{"compound": "Y6IrO12", "space_group": "R-3", "system": "(11-20) surface, ending in Y over O", "method": "r²SCAN", "outer atoms move out from slab middle (Y) [Å]": -0.24}
{"compound": "double perovskite Sm2NiMnO6", "method": "HSE06", "remark": "4f levels left out", "theoretical band gap [eV]": 2.94, "experiment": "Sm2NiMnO6 (P21/c): band gap = 1.8 eV (film, 140 nm, 300 K, valence-band photoemission plus O K-edge absorption)"}
{"compound": "In2Al3As5", "space_group": "I-4m2", "system": "at 2 GPa", "method": "r²SCANh", "theoretical smallest direct gap [eV]": 2.082}
{"compound": "Pd8Cu2Si", "space_group": "C2/m, monoclinic", "method": "r²SCAN", "mean Bader basin volume (Pd) [Å³]": 15.9, "mean Bader basin volume (Cu) [Å³]": 11.3, "mean Bader basin volume (Si) [Å³]": 8.9}
{"compound": "FrMn(SeO4)2", "space_group": "C2/m, monoclinic", "method": "r²SCAN+U", "energy above hull [meV/atom]": 0.0, "density [g/cm³]": 4.44, "formation energy with spin-orbit coupling [eV/atom]": -1.283}
{"compound": "La2CrVS6", "space_group": "P2_1/c, monoclinic", "method": "r²SCAN", "other spins edge below the valence band top [eV]": 0.44, "other spins edge above the conduction band bottom [eV]": 0.64}
{"compound": "ordered Mg0.4Zn0.6Se0.2S0.8", "space_group": "Cm, monoclinic", "system": "(1 1 -4) facet", "method": "r²SCAN+rVV10", "surface energy [J/m2]": 0.68}
{"compound": "Hf6CoRu5", "space_group": "Immm", "method": "r²SCAN", "field gradient Vzz (Co) [×10²¹ V/m²]": 0.16, "field gradient's asymmetry (Co)": 0.89, "quadrupole coupling size (Co) [MHz]": 1.63, "highest NQR line (Co) [MHz]": 0.320}